compound & symmetry & method & result & measured \\
\hline
Fe6RhPd3 & C2/m & DFT-r2SCAN & shear modulus G 56 GPa; modulus of elasticity 153 GPa & - \\
LaPaC$_{2}$ & R-3m & r2SCAN+rVV10 & shear modulus G 60 GPa; modulus of elasticity 157 GPa & - \\
scandium monosilicide (ScSi) & Pnma & DFT-r2SCAN & shear modulus G 80 GPa; modulus of elasticity 193 GPa & - \\
Ba$_{2}$Ni$_{3}$F$_{10}$ & C2/m & r2SCAN+U & shear modulus G 35.0 GPa; modulus of elasticity 91.8 GPa; transverse contraction ratio 0.31; D$_{calc}$ 5.31 g cm⁻³; bulk modulus B 79.6 GPa; universal anisotropy 0.31 & - \\
cadmium indium selenide (CdIn$_{2}$Se$_{4}$) & I-42m & r2SCAN+rVV10 & shear modulus G 16.3 GPa; modulus of elasticity 42.4 GPa; transverse contraction ratio 0.30; D$_{calc}$ 5.50 g cm⁻³; bulk modulus B 34.9 GPa; universal anisotropy 1.7 & CdIn2Se4 (tetragonal pseudocubic, P-42m): density = 5.54 g/cm³ \\
Y3AgZn8 & R3m & DFT-r2SCAN & shear modulus G 32.1 GPa; modulus of elasticity 84.8 GPa; transverse contraction ratio 0.32; D$_{calc}$ 6.91 g cm⁻³; bulk modulus B 79.1 GPa; universal anisotropy 0.51 & - \\
C$_{20}$H$_{32}$Cl$_{9}$In$_{3}$P$_{4}$ & P1 & r2SCAN+rVV10 & shear modulus G 4.8 GPa; modulus of elasticity 12.5 GPa; transverse contraction ratio 0.30; D$_{calc}$ 1.89 g cm⁻³; bulk modulus B 10.0 GPa; universal anisotropy 0.53 & - \\
Ca2Au5Si2 & P4/mmm & DFT-r2SCAN & shear modulus G 10.9 GPa; modulus of elasticity 31.5 GPa; transverse contraction ratio 0.44; D$_{calc}$ 10.7 g cm⁻³; bulk modulus B 90.5 GPa; universal anisotropy 3.7 & - \\
CaPt4Au8 & I4/mmm & DFT-r2SCAN & shear modulus G 31.9 GPa; modulus of elasticity 88.1 GPa; transverse contraction ratio 0.38; D$_{calc}$ 16.6 g cm⁻³; bulk modulus B 125 GPa; universal anisotropy 2.8 & - \\
TiV$_{2}$Sb & P4$_{2}$/mmc & DFT-r2SCAN & shear modulus G 65.2 GPa; modulus of elasticity 164 GPa; transverse contraction ratio 0.26; D$_{calc}$ 6.99 g cm⁻³; bulk modulus B 112 GPa; universal anisotropy 0.49 & - \\
Ag$_{2}$BeSiS$_{4}$ & Pc & DFT-r2SCAN & shear modulus G 25 GPa; modulus of elasticity 67 GPa & - \\
UBN & Cmcm & DFT-r2SCAN & shear modulus G 145 GPa; modulus of elasticity 348 GPa & - \\
Ca2CoWO6 & C2/m, no. 12 & r2SCAN+U & shear modulus G 64.9 GPa; modulus of elasticity 171 GPa; transverse contraction ratio 0.32; D$_{calc}$ 5.92 g cm⁻³; bulk modulus B 152 GPa; universal anisotropy 0.22 & - \\
SrLaPt$_{4}$ & F-43m & DFT-r2SCAN & shear modulus G 56.0 GPa; modulus of elasticity 149 GPa; transverse contraction ratio 0.33; D$_{calc}$ 14 g cm⁻³; bulk modulus B 144 GPa; universal anisotropy 0.19 & - \\
Y$_{3}$RuZn & Fmmm & DFT-r2SCAN & shear modulus G 16.5 GPa; modulus of elasticity 45.5 GPa; transverse contraction ratio 0.38; D$_{calc}$ 6.04 g cm⁻³; bulk modulus B 61.5 GPa; universal anisotropy 6.2 & - \\
ordered Ta$_{1.5}$Nb$_{1.5}$Sn & Pmm2 & DFT-r2SCAN & shear modulus G 44 GPa; modulus of elasticity 123 GPa & - \\
Y$_{4}$AuZn$_{3}$ & P4/mmm & DFT-r2SCAN & shear modulus G 37.8 GPa; modulus of elasticity 96.3 GPa; transverse contraction ratio 0.27; D$_{calc}$ 6.84 g cm⁻³; bulk modulus B 71.1 GPa; universal anisotropy 0.34 & - \\
Mo$_{3}$Tc$_{2}$Si$_{3}$ & I4/m & DFT-r2SCAN & shear modulus G 106 GPa; modulus of elasticity 281 GPa & - \\
Ba$_{2}$AgScO$_{4}$ & P4/mmm & DFT-r2SCAN & shear modulus G 35.9 GPa; modulus of elasticity 95.2 GPa; transverse contraction ratio 0.33; D$_{calc}$ 5.71 g cm⁻³; bulk modulus B 91.2 GPa; universal anisotropy 2.9 & - \\
Ag$_{2}$In & C2/c & DFT-r2SCAN & shear modulus G 25.6 GPa; modulus of elasticity 69.8 GPa; transverse contraction ratio 0.36; D$_{calc}$ 9.68 g cm⁻³; bulk modulus B 85.1 GPa; universal anisotropy 0.08 & - \\
monoclinic gallia & - & DFT-r2SCAN & shear modulus G 80 GPa; modulus of elasticity 208 GPa & shear modulus = 79.9 GPa (single crystal, resonant ultrasound spectroscopy), Young's modulus = 228 GPa (β, Voigt average from measured single-crystal stiffnesses) \\
Ba$_{2}$RuO$_{5}$ & I4mm & DFT-r2SCAN & shear modulus G 22.2 GPa; modulus of elasticity 58.8 GPa; transverse contraction ratio 0.32; D$_{calc}$ 5.43 g cm⁻³; bulk modulus B 53.4 GPa; universal anisotropy 0.41 & - \\
GdZnGe & P6$_{3}$/mmc & r2SCAN+rVV10 & shear modulus G 63 GPa; modulus of elasticity 152 GPa & - \\
MgMn6O12 & Cc & r2SCAN+U & shear modulus G 80.3 GPa; modulus of elasticity 199 GPa; transverse contraction ratio 0.24; D$_{calc}$ 4.61 g cm⁻³; bulk modulus B 110 GPa; universal anisotropy 1.3 & - \\